Crystal, Symmetry, Method, Result
NbPt7, C2/m, r2SCAN, elastic constant (C46) 0.7 GPa
SrScF5, P-1, r2SCAN, density 3.90 g/cm³; cohesive energy 5.67 eV/atom
TaVFe2, P4/mmm, r2SCAN, reflectance (450 nm) 52 %; reflectance (550 nm) 50 %; reflectance (633 nm) 53 %; reflectance (650 nm) 54 %
dolomite calcium magnesium carbonate, -, "an estimate of Ce³⁺'s light (PBEsol ΔSCF and a learned potential's force constants, scaled to measurement)", estimated energy of Ce³⁺'s 5d-4f emission 3.77 eV